Computed values

xenotime erbium orthophosphate, at 300 K / r2SCAN / κL: 16 W m⁻¹ K⁻¹ / monoisotopic lattice thermal conductivity: 16 W m⁻¹ K⁻¹ / lattice thermal conductivity including grain-boundary scattering (100 nm grains): 8.6 W m⁻¹ K⁻¹ / lattice thermal diffusivity: 6.8 mm²/s / isochoric heat capacity Cv: 2.36 MJ/(m³ K) / anharmonic linewidth/frequency (heat-capacity-weighted, %): 1.1 [experimental value: thermal conductivity 12.01 W/(m K) (polycrystal, 98% dense, 293 K, from thermal diffusivity and specific heat)]
orthorhombic Be2PN3 (Cmc2_1), at 600 K / r2SCAN / κL: 42 W m⁻¹ K⁻¹ / monoisotopic lattice thermal conductivity: 42 W m⁻¹ K⁻¹ / lattice thermal conductivity including grain-boundary scattering (100 nm grains): 28 W m⁻¹ K⁻¹ / lattice thermal diffusivity: 9.7 mm²/s / isochoric heat capacity Cv: 4.28 MJ/(m³ K) / anharmonic linewidth/frequency (heat-capacity-weighted, %): 0.59
A-type lutetium(III) oxide, at 300 K / r2SCAN / κL: 4.9 W m⁻¹ K⁻¹ / monoisotopic lattice thermal conductivity: 4.9 W m⁻¹ K⁻¹ / lattice thermal conductivity including grain-boundary scattering (100 nm grains): 3.8 W m⁻¹ K⁻¹ / lattice thermal diffusivity: 1.8 mm²/s / isochoric heat capacity Cv: 2.65 MJ/(m³ K) / anharmonic linewidth/frequency (heat-capacity-weighted, %): 3.8 [experimental value: Lu2O3 (bixbyite, Ia-3): thermal conductivity 12.5 W/(m K) (303 K, undoped)]
CdPtCl6 (P-31c), at 300 K / r²SCAN+rVV10 / κL: 1.4 W m⁻¹ K⁻¹ / monoisotopic lattice thermal conductivity: 1.4 W m⁻¹ K⁻¹ / lattice thermal conductivity including grain-boundary scattering (100 nm grains): 1.1 W m⁻¹ K⁻¹ / lattice thermal diffusivity: 0.92 mm²/s / isochoric heat capacity Cv: 1.54 MJ/(m³ K) / anharmonic linewidth/frequency (heat-capacity-weighted, %): 2.4
CuP2 (P21/c), at 600 K / r2SCAN / κL along a: 1.5 W m⁻¹ K⁻¹ / κ_lat (b axis): 1.2 W m⁻¹ K⁻¹ / lattice thermal conductivity κl in the c direction: 1.5 W m⁻¹ K⁻¹
orthorhombic Ca2HfS4 (Cmmm), at 300 K / r2SCAN / κL: 5.7 W m⁻¹ K⁻¹ / monoisotopic lattice thermal conductivity: 5.8 W m⁻¹ K⁻¹ / lattice thermal conductivity including grain-boundary scattering (100 nm grains): 4.0 W m⁻¹ K⁻¹ / lattice thermal diffusivity: 3.8 mm²/s / isochoric heat capacity Cv: 1.52 MJ/(m³ K) / anharmonic linewidth/frequency (heat-capacity-weighted, %): 1.8
BaCo3O6 (C2/m), at 300 K / r²SCAN+U / κL: 26 W m⁻¹ K⁻¹ / monoisotopic lattice thermal conductivity: 26 W m⁻¹ K⁻¹ / lattice thermal conductivity including grain-boundary scattering (100 nm grains): 19 W m⁻¹ K⁻¹ / lattice thermal diffusivity: 11 mm²/s / isochoric heat capacity Cv: 2.31 MJ/(m³ K) / anharmonic linewidth/frequency (heat-capacity-weighted, %): 0.62
clinopyroxene zinc metasilicate, at 600 K / r2SCAN / κL: 2.2 W m⁻¹ K⁻¹ / monoisotopic lattice thermal conductivity: 2.2 W m⁻¹ K⁻¹ / lattice thermal conductivity including grain-boundary scattering (100 nm grains): 2.1 W m⁻¹ K⁻¹ / lattice thermal diffusivity: 0.68 mm²/s / isochoric heat capacity Cv: 3.28 MJ/(m³ K) / anharmonic linewidth/frequency (heat-capacity-weighted, %): 6.3
rhombohedral PdO2 (palladium dioxide) (R-3m), at 600 K / r²SCAN+rVV10 / κL: 90 W m⁻¹ K⁻¹ / monoisotopic lattice thermal conductivity: 98 W m⁻¹ K⁻¹ / lattice thermal conductivity including grain-boundary scattering (100 nm grains): 47 W m⁻¹ K⁻¹ / lattice thermal diffusivity: 27 mm²/s / isochoric heat capacity Cv: 3.30 MJ/(m³ K) / anharmonic linewidth/frequency (heat-capacity-weighted, %): 0.53
Ag2SiTe3 (Cmc21), at 300 K / r²SCAN+rVV10 / κL along a: 0.54 W m⁻¹ K⁻¹ / κ_lat (b axis): 0.52 W m⁻¹ K⁻¹ / lattice thermal conductivity κl in the c direction: 0.54 W m⁻¹ K⁻¹
Ba2Ca2BiPO (I4mm), at 600 K / r²SCAN+rVV10 / κL: 1.4 W m⁻¹ K⁻¹ / monoisotopic lattice thermal conductivity: 1.4 W m⁻¹ K⁻¹ / lattice thermal conductivity including grain-boundary scattering (100 nm grains): 1.1 W m⁻¹ K⁻¹ / lattice thermal diffusivity: 0.96 mm²/s / isochoric heat capacity Cv: 1.44 MJ/(m³ K) / anharmonic linewidth/frequency (heat-capacity-weighted, %): 5.9
CoWO3F2 (Cmcm), at 300 K / r²SCAN+U / κL: 2.3 W m⁻¹ K⁻¹ / monoisotopic lattice thermal conductivity: 2.3 W m⁻¹ K⁻¹ / lattice thermal conductivity including grain-boundary scattering (100 nm grains): 2.1 W m⁻¹ K⁻¹ / lattice thermal diffusivity: 0.89 mm²/s / isochoric heat capacity Cv: 2.56 MJ/(m³ K) / anharmonic linewidth/frequency (heat-capacity-weighted, %): 7.5
NiFeO(PO4) (Pnma), at 600 K / r²SCAN+U / κL: 2.6 W m⁻¹ K⁻¹ / monoisotopic lattice thermal conductivity: 2.6 W m⁻¹ K⁻¹ / lattice thermal conductivity including grain-boundary scattering (100 nm grains): 2.3 W m⁻¹ K⁻¹ / lattice thermal diffusivity: 0.78 mm²/s / isochoric heat capacity Cv: 3.38 MJ/(m³ K) / anharmonic linewidth/frequency (heat-capacity-weighted, %): 5.0
rhombohedral GaMoF6 (R-3), at 300 K / r²SCAN+U / κL: 10 W m⁻¹ K⁻¹ / monoisotopic lattice thermal conductivity: 10 W m⁻¹ K⁻¹ / lattice thermal conductivity including grain-boundary scattering (100 nm grains): 7.2 W m⁻¹ K⁻¹ / lattice thermal diffusivity: 3.9 mm²/s / isochoric heat capacity Cv: 2.67 MJ/(m³ K) / anharmonic linewidth/frequency (heat-capacity-weighted, %): 2.1
tetragonal GaP (gallium(III) phosphide) (P4_2/mnm), at 600 K / r2SCAN / κL: 23 W m⁻¹ K⁻¹ / monoisotopic lattice thermal conductivity: 23 W m⁻¹ K⁻¹ / lattice thermal conductivity including grain-boundary scattering (100 nm grains): 9.0 W m⁻¹ K⁻¹ / lattice thermal diffusivity: 12 mm²/s / isochoric heat capacity Cv: 1.87 MJ/(m³ K) / anharmonic linewidth/frequency (heat-capacity-weighted, %): 1.6
monoclinic ZnNiScO4 (C2/c), at 600 K / r²SCAN+U / κL: 7.2 W m⁻¹ K⁻¹ / monoisotopic lattice thermal conductivity: 7.2 W m⁻¹ K⁻¹ / lattice thermal conductivity including grain-boundary scattering (100 nm grains): 4.6 W m⁻¹ K⁻¹ / lattice thermal diffusivity: 2.0 mm²/s / isochoric heat capacity Cv: 3.55 MJ/(m³ K) / anharmonic linewidth/frequency (heat-capacity-weighted, %): 3.5